DFT results

At the MACE-MPA-0 (machine-learned potential) level, NbSiO4 (space group I41md) shows a lowest q = 0 optical phonon frequency ν_opt (minus sign if imaginary) of 30.91 cm⁻¹. According to r2SCAN with independent particles and HSE06's gap, at long wavelengths, ordered CsIn0.5Ga0.5H2 (space group P21/m) (gap: HSE06, wavelength: 589, thickness: 500) has a n(0) (IPA) of 2.37 and a static birefringence Δn (IPA) of 1.033. At the PBE level, CdTe (space group I4/m) shows a computed E_gap of 0.71 eV. In experiments on CdTe (phase not stated), the band gap is 1.44 eV (298 K, one of two phases listed, phase not identified). At the r2SCAN level, Mg2Si (space group Fm-3m) (+1.2% strain applied along the [111] axis) shows a computed smallest direct gap of 2.394 eV. In experiments on unstrained Mg2Si (Fm-3m), the smallest direct gap is 2.17 eV (roughly, at 77 K, by reflectivity). At the r2SCAN level, BeLiNaF4 (space group R-3) shows a D_calc of 2.29 g/cm³, an E_compound − E_competing phases of 21 meV per atom and a cohesive energy per atom of 4.70 eV atom⁻¹. According to VASP (PBE, initial state), the +1.2% strained Cl–Si(O)–CH2–Si–F dimer structure has a Si 2p XPS shift of the right-hand atom of 0.58 eV. At the r2SCAN level, TaThN3 (space group Pm-3m) shows a D_calc of 11.42 g/cm³, an E_compound − E_competing phases of 227 meV per atom and a cohesive energy per atom of 7.14 eV atom⁻¹. According to r2SCAN+rVV10, Ba3Sn2O9H4 (space group C2) has a G of 26 GPa and a tensile modulus of 68 GPa. According to r2SCAN, Lu2ZnS4 (space group Pnma) (remark: without LO-TO splitting) has a highest-frequency Γ mode without LO–TO splitting of 375 cm⁻¹. According to r2SCAN, Re2CaP2 (space group I4/mmm) (remark: the magnetic order is undecided) has a net magnetization of 0.09 μB/atom. According to full matrix elements in PBEsol, on HSE06's bands, β-GaS has a μ_e from full e–ph matrix elements of 96 cm2/V·s. At the r2SCAN+rVV10 level, Ti3SeBr7 (space group P3m1) shows a net magnetization of 0.27 μB/atom. At the PBEsol level, β-AgI (space group P63mc) (at 1 GPa) shows a lowest q = 0 optical phonon frequency ν_opt (minus sign if imaginary) of 15.09 cm⁻¹. According to a test of r2SCAN+rVV10's magnetic order (no splitting calculated), K5CoO2Te (space group P4/mmm) has a mean AM spin splitting at the HSE06 level of 0.000 eV. According to r2SCAN, beta-ZrSi (space group Cmcm) has an electrical resistivity due to phonon scattering at 300 K in the direction of highest conductivity, calculated with r²SCAN of 11.42 μΩ-cm, a r2SCAN electrical resistivity anisotropy ratio (max/min) of 1.31, a phonon contribution to the resistivity at 77 K (Ziman formula, r2SCAN meta-GGA) of 1.29 μΩ-cm, a temperature coefficient of the phonon-limited resistivity at 300 K of 0.40 % per K, a τ_Drude (300 K, r2SCAN) of 27.1 fs and a Drude plasma frequency calculated with r2SCAN of 3.67 eV. According to PBEsol, CuRuTa2 (space group P4mm) has a lowest q = 0 optical phonon frequency ν_opt (minus sign if imaginary) of 136.0 cm⁻¹, a basal-plane ρ_e-ph at 300 K of 20.60 μΩ-cm, a phonon-limited resistivity along the c axis at 300 K of 32.42 μΩ-cm, an EPC constant λ of 0.340 and a mean free path of electrons at 300 K of 7.126 nm. At the r2SCAN+D4 level, YbLiCl3 (space group Cmcm) shows a net magnetization of 0.00 μB/atom. At the PET-OMAD-S (machine-learned potential) level, WC-type NbN (space group P-6m2) (-1% biaxial strain in the (11-20) plane) shows a lowest q = 0 optical phonon frequency ν_opt (minus sign if imaginary) of 511.2 cm⁻¹. According to PBEsol+DMFT at 600 K, paramagnetic, Ti2Bi2Sr2OF2 (space group I4/mmm) has a m*/m_DFT from DMFT of 1.4, a Sommerfeld parameter γ per f.u. in dynamical mean-field theory (DMFT) of 14.6 mJ/(mol K²), a highest DMFT-calculated instantaneous local moment along the quantization axis of 1.52 μB, a largest long-time local moment (z component, paramagnetic DMFT) of 0.3 μB and a DMFT spectral gap in the paramagnetic state of 0.0 eV. At the PET-MAD-S 1.6 (machine-learned potential) level, Bi2Mg2Ba (space group P-3m1) shows a mean atomic volume of 34.6 Å³ per atom. Experimentally, it has a volume of 33.63 Å³/atom (diffraction). At the PBEsol+D3 level, AgNa2LiO2 (space group C2/c) shows a formation energy of -1.16 eV atom⁻¹. At the r2SCAN+rVV10 level, Cu2LuSi2 (space group I4/mmm) shows a formation energy of -0.59 eV atom⁻¹. According to HSE06, a 2D slab of BiSnSbSe4 (space group R3m) (1 monolayer) has a computed smallest direct gap of 1.117 eV. At the PBE level, half-Heusler PtHfGe shows a computed E_gap of 1.17 eV. At the r2SCAN+D4 level, PBr4 (space group R-3m) shows a D_calc of 3.09 g/cm³ and an E_compound − E_competing phases of 79 meV per atom. At the r2SCAN+rVV10 level, Co2O2(SO4)·3H2O (space group P-1) shows a net magnetization of 0.00 μB/atom. According to r2SCAN+rVV10, NbSeBr3 (space group P2/c) has a formation energy of -0.99 eV atom⁻¹. At the r2SCAN level, LiNa2As (space group F-43m) shows a D_calc of 2.75 g/cm³, an E_compound − E_competing phases of 65 meV per atom and a cohesive energy per atom of 2.23 eV atom⁻¹. At the LDA level, SnPd2Li (space group Fm-3m) shows a DOS within ~0.2 eV of E_F of 0.389 states/eV per atom and a mean Fermi speed of 8.766 10⁵ m/s. According to r2SCAN, BeLi2SiO4 (space group I-42m) has a formation energy of -2.75 eV atom⁻¹. According to PBE, chalcopyrite BeSiN2 (2.5 GPa) has a cell length a of 4.058 Å, a unit cell dimension c of 8.141 Å, a D_calc of 3.226 g/cm³, an avg. NN distance r_NN of 1.755 Å and a mean bond length between the Be site and its 4 nearest neighbours of 1.768 Å. Experiment gives BeSiN2 (wurtzite, P63mc) at ambient pressure a density of 3.24 g/cm³ (calculated from lattice parameters, X-ray). According to LDA, ordered Sc0.5Al0.5N (space group P4/mmm) (shear strain of +4.5% between the [100] and [001] directions) has a hole conductivity effective mass (directional harmonic mean) of 0.309 m0.